1. strontium tin fluoride Sr₂SnF₈ in C2/m: hybrid DFT (HSE06) lattice constant a 10.19 Å, lattice constant b 7.713 Å, lattice constant c 4.747 Å, density 4.199 g/cm³, mean distance to the nearest neighbour 2.123 Å, β of the conventional cell 109.1 °
2. rhenium silicide Re₄Si₇ in Cm: DFT (r2SCAN) lattice constant a 23.144 Å, lattice constant c 8.282 Å, cell angle β 92.84 degrees
3. NbTa2C3 in C2/m: DFT (r2SCAN) lattice constant a 5.473 Å, lattice constant b 9.485 Å, lattice constant c 3.160 Å, density 12.18 g/cm³, mean distance to the nearest neighbour 2.227 Å, mean distance from Nb to its 6 nearest neighbours 2.248 Å
4. In₅AlP₄As₂ in P3m1, under biaxial strain of +2.4% in the (0001) plane: hybrid DFT (HSE06) lattice constant a 4.264 Å, lattice constant c 20.27 Å, density 4.552 g/cm³, mean distance to the nearest neighbour 2.545 Å, shortest distance from As to its first shell of neighbours 2.567 Å, longest distance from As to its first shell of neighbours 2.660 Å
5. intermetallic TiAg₂ in P6/mmm: DFT (r2SCAN) lattice constant a 4.656 Å, lattice constant c 2.705 Å, density 8.617 g/cm³, mean distance to the nearest neighbour 2.694 Å, mean distance from Ag to its 11 nearest neighbours 2.867 Å
6. yttrium iron antimonide Y₆FeSb₂ in P-62m, tin substituting for antimony, 25% Sn substitution: DFT-PBEsol lattice constant a 8.098 Å, lattice constant c 4.120 Å, mean distance from the doped site to its 9 nearest neighbours 3.199 Å, change in volume per atom 0.423 %
7. TiAl3-type TaPd₃: PBE0 lattice constant a 3.890 Å, lattice constant c 7.993 Å [experimental value: a = 3.89 Å (TiAl3 type (DO22))]
8. NbN in Fm-3m: OFR2 lattice constant a 4.401 Å [experimental value: a = 4.39 Å (cubic, 298 K)]
9. In₄BAs₄Sb in R3m, at 3 GPa: DFT (r2SCAN) lattice constant a 4.149 Å, lattice constant c 51.68 Å, density 5.763 g/cm³, mean distance to the nearest neighbour 2.496 Å, mean distance from the As site to its 4 nearest neighbours 2.557 Å
10. β-copper gallium oxide, -0.8% axial strain in the [001] direction: DFT (r2SCAN) lattice constant a 5.359 Å, lattice constant b 6.530 Å, lattice constant c 5.398 Å, density 5.811 g/cm³, mean distance to the nearest neighbour 1.881 Å, shortest distance from O to its first shell of neighbours 1.851 Å [experimental value: CuGaO2 (Pna21): a = 5.46, b = 6.61, c = 5.274 Å (293 K, synchrotron powder X-ray diffraction, on the paper's own axes); unstrained CuGaO2 (R-3m): density = 6.034 g/cm³ (X-ray)]
11. indium aluminum gallium antimonide In₃Al₂GaSb₆ in P31m: DFT (r2SCAN) lattice constant a 7.757 Å, lattice constant c 7.399 Å, density 5.162 g/cm³, mean distance to the nearest neighbour 2.711 Å, shortest distance from Al to its first shell of neighbours 2.676 Å, longest distance from Al to its first shell of neighbours 2.723 Å
12. scandium palladium silicide Sc₅Pd₄Si₆ in Immm, silver substituting for palladium, 8.33% Ag substitution: DFT (r2SCAN) lattice constant a 3.985 Å, lattice constant b 9.495 Å, lattice constant c 13.21 Å, mean distance from the doped site to its 11 nearest neighbours 2.849 Å, change in volume per atom 0.389 %
13. intermetallic YRh₂ in Fd-3m: DFT (r2SCAN) lattice constant a 7.502 Å [experimental value: a = 7.459 Å (C15 Cu2Mg type)]
14. calcium lanthanum yttrium telluride CaLaY₂Te₄ in P2/m, +0.8% axial strain in the [001] direction: DFT (r2SCAN) lattice constant a 7.686 Å, lattice constant b 4.418 Å, lattice constant c 7.790 Å, density 5.763 g/cm³, mean distance to the nearest neighbour 3.115 Å, shortest distance from Y to its first shell of neighbours 3.078 Å
15. Ni2AuIn2 in P3m1, at 16 GPa: DFT (r2SCAN) lattice constant a 4.153 Å, lattice constant c 5.102 Å, density 11.85 g/cm³, mean distance to the nearest neighbour 2.504 Å, shortest distance from In to its first shell of neighbours 2.445 Å, longest distance from In to its first shell of neighbours 2.765 Å
16. Ag₂SiS₃ in Cc, at 2 GPa: DFT-PBEsol lattice constant a 6.432 Å, lattice constant b 11.99 Å, lattice constant c 6.380 Å, density 4.745 g/cm³, mean distance to the nearest neighbour 2.220 Å, shortest distance from S to its first shell of neighbours 2.076 Å [experimental value: Ag2SiS3 (monoclinic, P21/c) at ambient pressure: density = 4.3988 g/cm³ (calculated from X-ray cell)]
17. C11b Hf₂Cu: RPBE lattice constant a 3.207 Å, lattice constant c 11.315 Å [experimental value: a = 3.164, c = 11.153 Å (C11b)]
18. intermetallic PdAuIn₂ in P-3m1: DFT (r2SCAN) lattice constant a 4.229 Å, lattice constant c 5.487 Å, density 10.41 g/cm³, mean distance to the nearest neighbour 2.751 Å, shortest distance from In to its first shell of neighbours 2.758 Å, longest distance from In to its first shell of neighbours 2.845 Å
19. A15 Nb₃Pt, manganese substituting for platinum, 1 out of 8: DFT (r2SCAN) lattice constant a 5.160 Å, mean distance from the doped site to its 12 nearest neighbours 2.832 Å, change in volume per atom -0.642 %
20. hcp cobalt in P6₃/mmc, +1% axial strain in the [1-100] direction: DFT-PBEsol lattice constant a 2.474 Å, lattice constant c 3.960 Å, density 9.389 g/cm³, mean distance to the nearest neighbour 2.437 Å, shortest distance from Co to its first shell of neighbours 2.437 Å, longest distance from Co to its first shell of neighbours 2.474 Å [experimental value: unstrained Co (P63/mmc): density = 8.83 g/cm³ (288 to 293 K); unstrained Co (ε (hexagonal), P63/mmc): a = 2.507, c = 4.069 Å]
21. HfTi₅C₂N₄ in Pmm2, manganese substituting for titanium (site 5 of 5), 1 out of 20: DFT (r2SCAN) lattice constant a 3.065 Å, lattice constant b 4.321 Å, lattice constant c 9.194 Å, mean distance from the doped site to its 6 nearest neighbours 2.212 Å, change in volume per atom 0.309 %
22. lanthanum zirconium sulfide La₂ZrS₅ in Pnma: PBE+D3 lattice constant a 11.339 Å, lattice constant b 8.196 Å, lattice constant c 7.326 Å [experimental value: a = 11.478, b = 8.201, c = 7.38 Å (100 K, diffraction, on the paper's own axes)]
23. Cd₃ZnS₃Te in R3m: DFT (r2SCAN) lattice constant a 8.345 Å, lattice constant c 10.37 Å
24. GeCu2O4 in C2/c: hybrid DFT (HSE06) lattice constant a 7.863 Å, lattice constant b 7.865 Å, lattice constant c 9.913 Å, density 5.715 g/cm³, mean distance to the nearest neighbour 1.816 Å, shortest distance from Cu to its first shell of neighbours 1.939 Å